CrB2 [R-3m, No. 166], +2.4% biaxial strain in the (10-10) plane, other dimensions held | r²SCAN | average DOS within approximately ±0.2 eV of the Fermi level 0.400 states/eV per atom | ΔE vs. the undeformed cell 20.70 meV/atom | average in-plane stress (tensile positive) 16.93 GPa
AgLiRbBr3 [P21/m, No. 11] | r2SCAN+rVV10 | energy above hull (E_hull) 30 meV/atom | E_coh 3.04 eV/atom | calculated density 4.26 g/cm³
PdPt5S12 [C2/m, No. 12] | r2SCAN+D3(BJ) | average electron effective mass 0.33 mₑ
Ti2CrTe6 [P-3m1, No. 164] | r2SCAN+rVV10 | electric field gradient (EFG) V_zz at chromium nuclei -0.58 ×10²¹ V/m² | EFG asymmetry (Cr) 0.00 | Cr quadrupolar coupling magnitude 2.11 MHz | highest nuclear quadrupole resonance frequency of chromium 1.05 MHz | electric field gradient (EFG) V_zz at titanium nuclei -2.52 ×10²¹ V/m² | EFG asymmetry (Ti) 0.00
Al2Zn3Ag3 [C2/m, No. 12] | r²SCAN | elastic stiffness C46 24.1 GPa
platinum(111)/indium tantalate (010) (wolframite structure) interface | r2SCAN+rVV10 with HSE06 band edges | Schottky barrier Φ_n 2.26 eV
Ag3Au3Zn4 [C2/m] | GGA-PBEsol | calculated density 12.56 g/cm³ | mean NN distance 2.684 angstrom | cell length a 4.594 angstrom | lattice parameter b 14.96 angstrom | lattice parameter c 4.578 angstrom | β (conventional cell) 98.66 degrees
Li3CuB3O7 [P-1] | r²SCAN | elastic stiffness C24 -35.9 GPa | elastic stiffness C25 -11.8 GPa | elastic stiffness C26 48.2 GPa | elastic stiffness C34 1.9 GPa | elastic stiffness C35 29.0 GPa | elastic stiffness C36 3.1 GPa
pyrolusite (MnO2), +0.75% biaxial strain in the (001) plane | r²SCAN | largest local magnetic moment (spin contribution) 2.401 μB | ΔE vs. the undeformed cell 1.485 meV/atom | average in-plane stress (tensile positive) 3.432 GPa; vs observed: unstrained MnO2 (rutile, P42/mnm): ordered moment 2.34 μB (for Mn, neutron scattering)
Sc5Rh4Ag [P4/mmm] | r²SCAN | imaginary part of the dielectric constant due to interband transitions at 3 eV 6.7 | imaginary part of the dielectric constant due to interband transitions at 5 eV 11
Pb3TlCs4F12 [Im-3m, No. 229] | r²SCAN | volume-specific absorption cross-section σ_abs/V of a small sphere in H₂O (400–700 nm) 0.94 μm²/μm³ | volume-specific absorption cross-section σ_abs/V of a small sphere in H₂O (700–1350 nm) 6.2 μm²/μm³
NaInCl3 [P-31m] | r2SCAN+rVV10 | magnetization M 0.00 μ_B/atom